We ran r²SCAN on B33 HfNi in Cmcm and found that its volume is 16 Å³/atom.
We ran r²SCAN on Sb2S3 in C2/m and found that its volume is 27 Å³/atom. When Sb2S3 (Pnma) is measured, the volume is 24.37 Å³/atom (diffraction).
When rhombohedral GeTe in #166 is calculated with r2SCAN+rVV10, the volume is 28 Å³/atom. As measured, GeTe (Fm-3m) has a volume of 26.81 Å³/atom (diffraction).
When orthorhombic RbVO2F in #25 is calculated with r2SCAN+rVV10, the volume is 15 Å³/atom.